Calculated properties

We ran vdW-DF3-opt1 on calcium metavanadate (space group #12) ((001)-plane biaxial strain: -4.5%) and found that its calculated smallest valence-to-conduction band gap at the same k-point is 3.032 eV.
We ran B3PW91 on In₅AlAs₂Sb₄ (space group #156) (+2% (0001) biaxial strain, out-of-plane dimension fixed) and found that its calculated smallest valence-to-conduction band gap at the same k-point is 0.420 eV.
When C4H10Se (space group P21) (at 3 GPa) is calculated with DD-r2SCANH, the calculated smallest valence-to-conduction band gap at the same k-point is 5.883 eV.
We ran HSE06 on orthorhombic MgSiN2 (space group Pna21) (-2.4% uniaxial strain along [100]) and found that its calculated smallest valence-to-conduction band gap at the same k-point is 6.085 eV. When MgSiN2 (Pna21) is measured, the smallest direct gap is 6.35 eV (film, optical transmittance).